Calculated properties

Calculations on LaZn2Al2 (space group I4/mmm) with DFT-PBE yield an incompressibility of 74 GPa.
With PET-OMAD-S (machine-learned potential), we obtain for wurtzite HgTe (space group P63mc) an incompressibility of 38 GPa. In experiments on HgTe (zincblende, F-43m), the bulk modulus is 42.3 GPa.
With DFT-PBEsol, we obtain for elpasolite AgCs₂SbCl₆ an incompressibility of 31 GPa.
Calculations on zinc-blende CdS (space group F-43m) with PET-OMAD-S (machine-learned potential) yield an incompressibility of 60 GPa. As measured, CdS (P63mc) has a bulk modulus of 61.5 GPa.
With DFT (r2SCAN), we obtain for rhombohedral magnesium ruthenium iridium silicide (Mg₂Ru₄IrSi₃) (space group R3̄m) an incompressibility of 215 GPa.
With DFT-PBEsol, we obtain for Mo6AlPt (space group Pm-3) an incompressibility of 267 GPa.
With r²SCAN+rVV10, we obtain for Cs2KAs (space group P63/mmc) an incompressibility of 14 GPa.
With r²SCAN+U, we obtain for elpasolite CeNaCs₂F₆ an incompressibility of 36 GPa.
Calculations on A15 Nb₃Ge (space group Pm3̄n) with DFT-PBE yield an incompressibility of 174 GPa.
Calculations on cubic ordered NbFeSb₀.₂₅As₀.₇₅ (space group P4̄3m) with DFT-PBEsol yield an incompressibility of 201 GPa.
Calculations on tetragonal ordered Ti₀.₅Hf₀.₅C (space group P4/mmm) with DFT-PBEsol yield an incompressibility of 252 GPa.
Calculations on orthorhombic tungsten iridium boride (W₂IrB₂) (space group Pnnm) with DFT (r2SCAN) yield an incompressibility of 354 GPa.
With DFT-PBEsol, we obtain for trigonal molybdenum aluminum nitride (MoAlN₂) (space group P3m1) an incompressibility of 226 GPa.
Calculations on Sr2NI (space group R-3m) with PET-OMAD-S (machine-learned potential) yield an incompressibility of 44 GPa.
With PET-OMAD-S (machine-learned potential), we obtain for potassium chloride (KCl) (under 8 GPa pressure) an incompressibility of 55 GPa. Experiment gives KCl (Fm-3m) at ambient pressure a bulk modulus of 19.7 GPa (4.2 K).
Calculations on rhombohedral Co₂Ge₃S₃ (space group R3̄) with DFT-PBE yield an incompressibility of 105 GPa.
With DFT-PBEsol, we obtain for Ca4TeSe3 (space group Pm-3m) an incompressibility of 48 GPa.
Calculations on AlB2-type TaB₂ with DFT-PBEsol yield an incompressibility of 320 GPa. In experiments on TaB2 (P6/mmm), the bulk modulus is 336.3 GPa (AlB2-type hexagonal, powder, equation of state from high-pressure X-ray diffraction).
With DFT-PBEsol, we obtain for cubic Au-Li compound AuLi₃ (space group Pm3̄m) an incompressibility of 37 GPa.
With PET-OMAD-S (machine-learned potential), we obtain for cubic Li-Ir-In compound LiIrIn₂ (space group Fm3̄m) an incompressibility of 110 GPa.
Calculations on orthorhombic B₂NP (space group Pmc2₁) with DFT-PBEsol yield an incompressibility of 236 GPa.
Calculations on hexagonal Al-Rh-Cu compound AlRhCu₆ (space group P6̄m2) with MACE-MPA-0 (machine-learned potential) yield an incompressibility of 143 GPa.
Calculations on GaBP2 (space group P3m1) with DFT (LDA) yield an incompressibility of 117 GPa.
Calculations on tetragonal hafnium tin carbide (HfSnC₂) (space group P4̄m2) with PET-MAD-S 1.6 (machine-learned potential) yield an incompressibility of 144 GPa.
Calculations on tetragonal rutile SnO₂ (under biaxial strain of -2% in the (001) plane) with DFT-PBEsol yield an incompressibility of 218 GPa. When unstrained SnO2 (P42/mnm) is measured, the bulk modulus is 205 GPa.
Calculations on hexagonal Ba-Zn-Sn compound BaZnSn (space group P6₃/mmc) with DFT (r2SCAN) yield an incompressibility of 40 GPa.
With r²SCAN+rVV10, we obtain for tetragonal lithium silver gold telluride (LiAg₂AuTe₂) (space group I4₁22) an incompressibility of 42 GPa.
With DFT (r2SCAN), we obtain for rhombohedral rubidium potassium terbium chloride (RbK₂TbCl₆) (space group R3) an incompressibility of 17 GPa.
With PET-OMAD-S (machine-learned potential), we obtain for cubic Cu-Mg-Pd-Sn compound CuMgPdSn (space group F4̄3m) an incompressibility of 105 GPa.
With DFT (r2SCAN), we obtain for MgIrBi (space group F-43m) an incompressibility of 96 GPa.
Calculations on MgTlBi (space group P4/nmm) with r²SCAN+rVV10 yield an incompressibility of 31 GPa.
Calculations on Ba5O(O2)3(OH)2 (space group P1) with DFT (r2SCAN) yield an incompressibility of 65 GPa.